SevenNet-0 (machine-learned potential) gives a neutral Ga vacancy (next to 1 Ga and 3 P) in Ga3P2As (space group C2/m) (36-atom cell, from the pure elements) a ΔEf of 1.7 eV.
r2SCAN meta-GGA gives L10 MnGa (space group P4/mmm) a formation energy per atom of -0.2 eV per atom.
r2SCAN meta-GGA predicts that hexagonal UZr₇B₁₆ (space group P6/mmm) has a net magnetic moment μ of 0.0 Bohr magnetons per atom.
AM05 gives HfNbAs (space group P4/nmm) a density of states within about 0.2 eV of the Fermi energy of 0.562 states/eV per atom.
r2SCAN+U gives hexagonal PuO(CO₃) (space group P6₃/mmc) a Pu 6d orbital occupancy per atom of 1.3, a band center ε_6d − E_VBM of occupied Pu states of -3.99 eV, a Pu 5f orbital occupancy per atom of 4.8, a band center ε_5f − E_VBM of occupied Pu states of -1.37 eV, a C 2p orbital occupancy per atom of 1.4 and a band center ε_2p − E_VBM of occupied C states of -6.86 eV.
HSE06 hybrid DFT predicts that trigonal Rb₃Li₂PuBr₉ (space group P3̄m1) has a calculated minimum direct band gap of 1.40 eV.
r2SCAN+rVV10 gives the tetragonal C₄H₆AgN₃(110) surface (space group I4̄2d) (H termination above H, half a plane of C, H, N, C, H, CN, half a plane of C, NH, AgH and H) a surface energy σ of 0.2 J m-2.
r2SCAN meta-GGA gives Nb2C (space group Pnma) an rms vibrational amplitude of Nb in the a direction at 298 K of 0.051 angstrom, an rms displacement u_rms of Nb along [010] at T = 298 K of 0.054 angstrom, a root-mean-square displacement of niobium along the c axis at 298 K of 0.051 angstrom, an rms vibrational amplitude of C in the a direction at 298 K of 0.060 angstrom, an rms displacement u_rms of C along [010] at T = 298 K of 0.060 angstrom and a root-mean-square displacement of carbon along the c axis at 298 K of 0.063 angstrom.
HISS predicts that tetragonal YLuPSbO₈ (space group I4̄m2) (same cell size and shape as YLuPAsO₈) has a calculated Eg of 6.3 eV.
r2SCAN meta-GGA predicts that Ir5Sn6Bi (space group I4mm) (remark: metallic, and in good metals electrons carry most of the heat) has an electronic thermal conductivity LσT at 300 K (Wiedemann–Franz) of 11 W/m-K, a B/G of 2.24, a longitudinal sound velocity of 4.33 km/s, a transverse acoustic velocity of 2.29 km/s, an average sound velocity of 2.56 km/s, a characteristic Debye temperature Θ of 279 K and a κph,min of 0.67 W/m-K.
r2SCAN+U gives Cu6MgOF11 (space group P1) a μ_0M_s of 0.15 T.
r2SCAN meta-GGA predicts that triclinic Ag₅Al₃ (space group P1̄) has a formation energy per atom of 0.0 eV per atom.
r2SCAN+U predicts that monoclinic Ag₂CrF₇ (space group C2/c) has a Vzz(Ag) of 7.24 ×10²¹ V/m², an electric field gradient asymmetry η at the silver nucleus of 0.17, a Vzz(Cr) of 5.96 ×10²¹ V/m², an electric field gradient asymmetry η at the chromium nucleus of 0.67, a magnitude of e²qQ/h at the Cr site of 21.6 MHz and a highest zero-field quadrupole resonance frequency of the Cr nuclei of 11.6 MHz.
r2SCAN meta-GGA gives orthorhombic Au₇Sb₃ (space group Immm) a bulk elastic modulus of 101 GPa.
r2SCANh predicts that RbNaZn2P2 (space group P-3m1) has a calculated minimum direct band gap of 1.834 eV.
r2SCAN meta-GGA predicts that orthorhombic MnCo₃ (space group Immm) has an ε′(633 nm) of 0.23 and an imaginary permittivity ε″ at 633 nm of 22.
r2SCAN+rVV10 predicts that trigonal bismuth tellurobromide (BiTeBr) (space group P3m1) has a formation energy per atom of -0.5 eV per atom. Experimentally, it has a formation enthalpy of -127.2 kJ/mol, or -0.4394 eV/atom (298 K, from decomposition vapour pressure data).
r2SCAN meta-GGA gives Ru2Rh (space group Cm) a CIE L* of 88, a colour parameter a* of -1, a b* value of -1 and a C* value in CIELAB color space of 1.
HSE06 + spin-orbit coupling predicts that free holes in monoclinic Sr₂SnF₈ (space group C2/m) has a Seebeck coefficient S at T = 900 K and doping concentration 1e+18 cm⁻³ of 814 μV/K, a Seebeck coefficient S at T = 900 K and doping concentration 1e+19 cm⁻³ of 615 μV/K, a Seebeck coefficient S at T = 900 K and doping concentration 1e+20 cm⁻³ of 417 μV/K and a Seebeck coefficient S at T = 900 K and doping concentration 1e+21 cm⁻³ of 220 μV/K.
r2SCAN+rVV10 gives TmMg(100) [Pm3̄m] on top of Cu(111) [Fm3̄m], fit 3 a W_sep of 3.01 J m-2, a d_min (film–substrate) of 2.58 angstrom and a work function difference (TmMg minus Cu) of -1.78 eV.
r2SCAN with HSE06 band edges predicts that Sn at the Bi position in monoclinic dibismuth trimolybdenum dodecaoxide (Bi₂Mo₃O₁₂) (space group P2₁/c) (Wyck. 4e, frac. coords 0.09 0.13 0.42, defect's lowest-energy growth limit) has a formation energy in the 0 charge state with the Fermi level at the valence band maximum of 1.96 eV and a formation energy in the -1 charge state with the Fermi level at the valence band maximum of 3.89 eV.
r2SCAN meta-GGA gives trigonal BaSnTeO₆ (space group P312) a shear modulus μ of 41.3 GPa, a Young modulus of 108 GPa, a Poisson's ratio (μ) of 0.31, a mass density of 5.56 g/cc, a bulk modulus B of 86.0 GPa and an elastic anisotropy index Aᵁ of 1.2.
r2SCAN meta-GGA gives monoclinic SmMoO₄F (space group P2₁/c) (T = 300 K) an ω at 50% κph accumulation of 44 cm⁻¹ and an ω at 90% κph accumulation of 235 cm⁻¹.
r2SCAN meta-GGA gives monoclinic Ti₃Ni₅P₄ (space group Pm) an interband imaginary permittivity ε″ at 0.5 eV of 63, an interband imaginary permittivity ε″ at 0.75 eV of 44, an interband imaginary permittivity ε″ at 1 eV of 33, an interband imaginary permittivity ε″ at 1.25 eV of 27, an interband imaginary permittivity ε″ at 1.5 eV of 24 and an interband imaginary permittivity ε″ at 2 eV of 20.